Computed values

At the r²SCAN+rVV10 level, rhombohedral As3 Cd4 Rb1 (#166) shows a mean atomic volume of 26.7 Å³/atom. Experiment gives it a volume of 26.70 Å³/atom (200 K, diffraction).

According to MACE-MPA-0 (machine-learned potential), TiWRu3Co3 (P-4m2) (-1% biaxial strain in the (100) plane) has a mean atomic volume of 13.0 Å³/atom.

At the r²SCAN+rVV10 level, trigonal Ag1 Br6 Lu1 Na2 (#163) (spin polarisation off) shows a mean atomic volume of 29.2 Å³/atom.

At the DFT-r2SCAN level, NaLiC12 (Pmmm) shows a mean atomic volume of 9.6 Å³/atom.

At the r²SCAN+SOC level, orthorhombic Ag2 Ge1 S3 (#36) shows a mean atomic volume of 22.3 Å³/atom. Experimentally, it has a volume of 22.06 Å³/atom (diffraction).

According to r²SCAN+U, monoclinic Br6 Hg3 Te2 U1 (#12) has a mean atomic volume of 35.7 Å³/atom.

At the HISS level, Ti3MoIr2 (Cmmm) (-0.5% biaxial strain in the (001) plane) shows a mean atomic volume of 14.6 Å³/atom.

At the r²SCAN+rVV10 level, monoclinic Cl2 Dy1 La1 O2 (#11) shows a mean atomic volume of 18.0 Å³/atom.

At the PBEsol+D3(BJ) level, Cd2AlNO2 (Cmc21) shows a mean atomic volume of 13.5 Å³/atom.

According to DFT-r2SCAN, tetragonal Al1 In5 (#123) has a mean atomic volume of 24.6 Å³/atom.

At the r²SCAN+D4 level, Al3PO7 (R3m) shows a mean atomic volume of 10.1 Å³/atom.

At the MACE-MPA-0 (machine-learned potential) level, TlCdSbCl6 (P312) shows a mean atomic volume of 33.9 Å³/atom.

At the r²SCAN+rVV10 level, SnBi6Sb2Se (R3m) shows a mean atomic volume of 32.9 Å³/atom.

At the PET-OMAD-S (machine-learned potential) level, rhombohedral Bi1 Cd2 Cl1 (#160) shows a mean atomic volume of 34.0 Å³/atom.

At the DFT-PBEsol level, orthorhombic Ag1 Au1 Hf1 Zn1 (#44) shows a mean atomic volume of 17.0 Å³/atom.

At the DFT-r2SCAN level, orthorhombic Cu3 Hf4 Ir1 (#47) shows a mean atomic volume of 16.9 Å³/atom.